First-principles data

With r2SCAN+SOC, we obtain for In2Te (space group Cmcm) an atomic volume of 30.7 Å³ per atom.

Calculations on La6SnBi5 (space group C2/m) with r2SCAN+rVV10 yield a worst-axis resistivity scaling figure of merit ρ0 × λ of 38.3 ×10⁻¹⁶ Ω m².

With DFT (r2SCAN), we obtain for RbBaZrNbO6 (space group F-43m) an atomic volume of 14.1 Å³ per atom.

Calculations on TiMoCoSi2 (space group Imm2) with DFT (r2SCAN) (remark: the magnetic order is undecided) yield a largest atom-resolved magnetic moment of 0.17 μ_B, a volume magnetization μ0M of 0.00 T, an absolute value of the spin polarization at EF of 0.00 % and a FM stabilisation energy against the most favourable competing order of 0.0 meV per magnetic atom.

Calculations on Fe3PdAl4 (space group P2/m) with DFT (r2SCAN) yield an elastic stiffness constant C46 of -14.9 GPa.

Calculations on Y2ScAs2 (space group P4/mbm) with DFT (r2SCAN) yield a logarithmic derivative of the magnetic moment with respect to volume of 1.85 and a B of 83.0 GPa.

With DFT (r2SCAN), we obtain for Nb2OsB2 (space group P4/mnc) a shear modulus of 168 GPa, an E of 425 GPa, a Poisson's ratio σ of 0.26, a crystal density of 11.1 g/cm^3, a B of 300 GPa and a universal elastic anisotropy index of 0.24.

With MS2, we obtain for Li2In2SiS6 (space group Cc) a computed smallest direct gap of 2.59 eV. In experiments on it, the band gap is 3.61 eV (powder).